DFT results

Formula	Symmetry	System	Theory	Remark	Result	experimental value
NbNi4B2	Cmmm, no. 65	-	r²SCAN	-	bare plasma frequency ω_pl 4.95 eV; r.m.s. Fermi speed 3.50 ×10⁵ m/s; product of resistivity and mean free path 7.85 ×10⁻¹⁶ Ω m²; min. plasma freq. 4.80 eV; maximum plasma frequency 5.12 eV; product of resistivity and electron mean free path along the most favourable axis 7.51 ×10⁻¹⁶ Ω m²	-
Li3TaO4	C2/m, no. 12	-	HSE06+BSE	-	exciton binding energy (lowest direct state) 1.042 eV; refractive index n at 589 nm with electron-hole interaction 2.070	-
La2Ni2Zn	P4/mbm, no. 127	-	r²SCAN	-	principal component of the electric field gradient at the lanthanum site -4.51 ×10²¹ V/m²; electric field gradient asymmetry η at the lanthanum nucleus 0.70; La NQCC (absolute value) 22.5 MHz; max. NQR freq. (La) 4.56 MHz; principal component of the electric field gradient at the nickel site 5.10 ×10²¹ V/m²; electric field gradient asymmetry η at the nickel nucleus 0.09	-
BaYPd10	Pmmm, no. 47	-	r²SCAN	-	principal component of the electric field gradient at the barium site 5.87 ×10²¹ V/m²; electric field gradient asymmetry η at the barium nucleus 0.37; Ba NQCC (absolute value) 33.5 MHz; max. NQR freq. (Ba) 17.1 MHz; principal component of the electric field gradient at the yttrium site 9.04 ×10²¹ V/m²; electric field gradient asymmetry η at the yttrium nucleus 0.14	-
BaSr3SeTe3	Amm2	-1% biaxial strain in the (010) plane	r²SCAN	-	calculated minimum direct energy gap 2.067 eV	-
Cr3MnAl2	P4mm, no. 99	-	r²SCAN	-	chromium 3d occupation number per atom 5.1; normalized first moment of the occupied Cr 3d projected density of states about E_F -2.67 eV; manganese 3d occupation number per atom 5.7; normalized first moment of the occupied Mn 3d projected density of states about E_F -3.36 eV; aluminum 3p occupation number per atom 2.5; normalized first moment of the occupied Al 3p projected density of states about E_F -3.87 eV	-
Mn3Sn2	Pnma, no. 62	(101) face, outermost layer Sn, subsurface 2 Mn	r²SCAN	-	magnetic moment within the atomic spheres of the uppermost Mn atoms 4.12 μ_B	-
BaAg2Al6	P4/mmm, no. 123	-	r²SCAN	-	shear modulus 24.0 GPa; tensile modulus 63.9 GPa; Poisson coefficient 0.33; crystallographic density D_x 4.64 g/cm^3; bulk modulus 63.3 GPa; universal anisotropy 14	-
LaCo2SiN	Cmcm, no. 63	at the lattice parameters of LaMn2SiN	r²SCAN	doubtful: two programs disagree under PBEsol	largest single-site spin moment (m_max) 1.497 μ_B	-
K3Bi3HfSe8	R-3m	at 300 K	r²SCAN+rVV10	-	cutoff frequency for 50% of the phonon heat transport 33 1/cm; cutoff frequency for 90% of the phonon heat transport 113 1/cm	-
TiNbAu	P4/nmm, no. 129	-	SevenNet-l3i5 (machine-learned potential)	-	lowest q = 0 optical phonon frequency ν_opt (minus sign if imaginary) 63.32 1/cm	-
SeICl	P1, no. 1	-	r²SCAN+D3(BJ)	-	lattice constant a 5.656 angstrom; c-axis lattice parameter 6.511 angstrom; crystallographic density D_x 3.653 g/cm^3; avg. NN distance r_NN 2.462 angstrom	-
C6H9N3S3	P63/m	-	r²SCAN+rVV10 shifted to the HSE06 gap	-	real part of the refractive index at 589 nm with the electric field perpendicular to c 2.08; refractive index along the c axis at 589 nm 1.63	-
RbLiU2S5	I4/mcm, no. 140	calculated at 300 K	r²SCAN	-	frequency ω at which the normalized cumulative κ_L of 100 nm grains reaches 50% 43 1/cm; frequency ω at which the normalized cumulative κ_L of 100 nm grains reaches 90% 187 1/cm	-
ZrVAg	P4/nmm	at 2.5 GPa	r²SCAN	-	lattice constant a 3.069 angstrom; c-axis lattice parameter 11.12 angstrom; crystallographic density D_x 7.927 g/cm^3; avg. NN distance r_NN 2.740 angstrom; minimum first-shell distance around Zr 2.856 angstrom; longest Zr–X distance (X = first-shell neighbor) 3.124 angstrom	-
amorphous Hf90Lu10 oxynitride with 50% N	-	-	r²SCAN+rVV10	a learned potential made the glass; this method failed its lab check; its conductivities tend to be low	vibrational thermal conductivity at 600 K in the Allen–Feldman model 0.972 W m⁻¹ K⁻¹	-
Sc2Si	I4/mcm, no. 140	-	r²SCAN	-	crystallographic density D_x 3.23 g/cm^3; ΔE vs. competing phases 116 meV/atom; E_coh per atom 4.84 eV per atom; DOS at E_F 0.67 per eV per atom	-
WMoSe4	P-6m2	-	HSE06	-	calculated lowest direct bandgap 1.67 eV; calculated E_g (with SOC) 1.30 eV; calculated smallest same-k valence-to-conduction gap with SOC 1.36 eV	Mo0.5W0.5Se2 (monolayer, P63/mmc): optical gap = 1.63 eV (monolayer, 12 K, photoluminescence); WMoSe4 (alloy, P63/mmc): smallest direct gap = 1.6 eV (80 K, reflectance)
HgCdTe2	Pbam	-	r²SCAN	-	E_form -0.36 eV per atom	-
scheelite-type YVO4	I41/a	F on O's site	r²SCAN with HSE06 band edges	-	zero-phonon line for hole capture in charge state 0 2.88 eV; structural relaxation energy after a defect of charge 0 captures a hole 0.96 eV; mean energy of the phonons coupled to hole capture by a centre of charge 0 77 meV; classical energy barrier for hole capture by multiphonon emission at charge 0 0.97 eV; peak photon energy emitted if hole capture by the 0 charge state is radiative 1.92 eV; emission FWHM at 300 K for hole capture in charge state 0 0.67 eV	-
ScAlWO6	P-31c, no. 163	-	r²SCAN	-	distance between the nearest aluminum and oxygen atoms 1.90 angstrom; distance between the nearest tungsten and oxygen atoms 1.92 angstrom; distance between the nearest scandium and oxygen atoms 2.14 angstrom	-
Sn5Te6	C2/m	temperature: 300	Boltzmann equation in r²SCAN	without scattering by electrons; metallic, and in good metals electrons carry most of the heat; the lattice part leaves out scattering by electrons, so may be too high	Tr(κ_L)/3 (r2SCAN, T = 300 K) 1.12 W m⁻¹ K⁻¹; lowest directional κ_L at 300 K (r2SCAN, phonon BTE) 0.92 W m⁻¹ K⁻¹; κ_L anisotropy (max/min) at 300 K from the r²SCAN phonon BTE 1.55	-
BaMo2O2(P2O7)2	P2_1/c, no. 14	-	r²SCAN+U	without LO-TO splitting	maximum zone-center phonon frequency (no LO-TO splitting) 1254 1/cm	-
BaTa2O6	Pbam, no. 55	p-type transport	r²SCAN + SOC	-	maximum power factor divided by relaxation time at 300 K 14 ×10¹⁰ W/(m K² s); maximum power factor divided by relaxation time at 600 K 31 ×10¹⁰ W/(m K² s); maximum power factor divided by relaxation time at 900 K 43 ×10¹⁰ W/(m K² s)	-